Calculated properties

compound; space group; system; theory; remark; maximum zone-center phonon frequency (no LO-TO splitting) [1/cm]; expt.
BAlP2; P3m1; -; RPBE; without LO-TO splitting; 677; -
LiOH; P4/nmm; biaxial ε∥ = +2%, (001) plane; PBE+D3(BJ); without LO-TO splitting; 3773; unstrained LiOH (P4/nmm): highest zone-centre phonon 3678 cm⁻¹ (powder, infrared absorption)
TaWMoN3; P3m1; -; DFT-PBEsol; without LO-TO splitting; 533; -
SrGeO3; P6_3/mmc; -; DFT-r2SCAN; without LO-TO splitting; 826; -
W2IrPt; Pmm2; -; DFT-PBEsol; without LO-TO splitting; 192; -
SbSeI; C2/m; -; DFT-r2SCAN; without LO-TO splitting; 208; SbSeI (Pnma): highest zone-centre phonon 207 cm⁻¹ (film, Raman)
YScAlN3; P3m1; -; PET-MAD-S 1.6 (machine-learned potential); without LO-TO splitting; 705; -
α-ThSi2-type LaSi2; -; same cell size and shape as SrSi2; DFT-PBEsol; without LO-TO splitting; 405; -
CoB; Pnma; -; DFT-PBEsol; without LO-TO splitting; 725; -
HfZrCO; P4/mmm; -; DFT-PBE; without LO-TO splitting; 537; -
TiTaB2; P4/mmm; -; MACE-MPA-0 (machine-learned potential); without LO-TO splitting; 566; -
Al3BN4; P-43m; -; DFT (LDA); without LO-TO splitting; 774; -